Computed values

[PBEsol] MgLa2TiO6 (C2/m), +1.2% uniaxial strain along [001]: lowest optical-branch frequency at the BZ center (negative for an imaginary mode) = 86.23 cm^-1, direction-averaged optical dielectric constant = 5.321, directionally averaged long-wavelength refractive index = 2.307
[r2SCAN] Rh5Zn4In (P4/mmm): V/N = 14 A^3/atom
[r2SCAN] tetragonal MgZn₅Ga₈ (I-4, No. 82): CIELAB lightness = 91, CIELAB a* = 0.00, colour coordinate b* = -1, C* = 1
[r²SCAN+SOC] cubic cesium tin chloride, holes (remark: The undoped crystal's own electrons and holes change the coefficient by 10 μV/K or more up to 10¹⁸ per cm³ at 900 K, and the second set's often at heavier doping and lower temperature too. Those values hang on the gap, and on giving electrons and holes the same relaxation time. r2SCAN usually makes a gap too narrow. HSE06 gives these bands a gap of 0.81 eV): maximum power factor divided by relaxation time at 300 K = 1.0 ×10¹⁰ W/(m K² s), maximum power factor divided by relaxation time at 600 K = 2.9 ×10¹⁰ W/(m K² s), maximum power factor divided by relaxation time at 900 K = 5.6 ×10¹⁰ W/(m K² s)
[PET-MAD-S 1.6 (machine-learned potential)] CaWSe4 (I41/a): elastic constant C44 = 12.39 GPa, Hill-averaged Poisson ratio = 0.336, isotropic aggregate V_P = 3.239 km/s, v_t (polycrystal) = 1.612 km/s, Θ_D (elastic) = 178.5 K
[r2SCAN] CaScRh4 (F-43m): stiffness coefficient c11 = 226 GPa, stiffness coefficient c12 = 130 GPa, stiffness coefficient c44 = 76.6 GPa
[r2SCAN] trigonal ThPtAs (P3m1, No. 156): average Bader volume of Th = 21.5 Å3, average Bader volume of Pt = 23.7 Å3, average Bader volume of As = 20.1 Å3
[r²SCAN+rVV10] CsRb3Ag2Sb2 (Pm): B_0 = 18 GPa
[r²SCAN+U] monoclinic MnInTeO₆ (Pc, No. 7): stiffness coefficient c11 = 213 GPa, stiffness coefficient c12 = 135 GPa, stiffness coefficient c13 = 149 GPa, stiffness coefficient c22 = 209 GPa, stiffness coefficient c23 = 146 GPa, stiffness coefficient c33 = 357 GPa
[r2SCAN] monoclinic Y₈PtGa₂ (C2/m, No. 12): ħω_p = 1.71 eV, v_F,rms = 2.15 ×10⁵ m/s, ρ_0 × λ = 38.5 ×10⁻¹⁶ Ω m², smallest principal plasma frequency = 1.54 eV, maximum plasma energy ħω_p = 1.82 eV, resistivity scaling figure of merit ρλ for the best axis = 34.8 ×10⁻¹⁶ Ω m²
[r2SCAN] orthorhombic MnNiRh₃ (Pnma, No. 62): worst-axis ρ_0λ = 29.4 ×10⁻¹⁶ Ω m²
[r²SCAN+rVV10] rhombohedral Tl₂Pb(SeO₄)₂ (0001) surface (R-3m, No. 166), Tl termination above 3 O, from the bulk band edges: surface electron affinity (EA) = 2.2 eV
[rev-vdW-DF2] GaS (C2/m): V/N = 22 A^3/atom; vs measured: GaS (P63/mmc): volume = 21.57 Å³/atom (diffraction)
[r²SCAN+rVV10] trigonal RbZnInCl₆ (P-31c, No. 163): V_zz at the Rb nucleus = -3.40 ×10²¹ V/m², electric field gradient asymmetry η at the rubidium nucleus = 0.00, Rb NQCC (absolute value) = 11.0 MHz, highest ν_NQR(Rb) = 5.49 MHz, V_zz at the Zn nucleus = -0.061 ×10²¹ V/m², electric field gradient asymmetry η at the zinc nucleus = 0.00
[r²SCAN+SOC] triclinic Sr₄Hf₃ZrO₁₂ (P-1, No. 2): energy separation of the spin-split valence bands = 0.00 meV, valence-band spin-splitting strength α_v = 0.00 eV Å, spin-orbit split-off energy of the conduction band = 0.17 eV, spin-splitting energy ΔE (CB) = 0.00 meV, spin-splitting strength α in the conduction band = 0.00 eV Å
[r2SCAN] tetragonal Pr₄Si₂O₇Se₃ (I4₁/amd, No. 141): B_0 = 111 GPa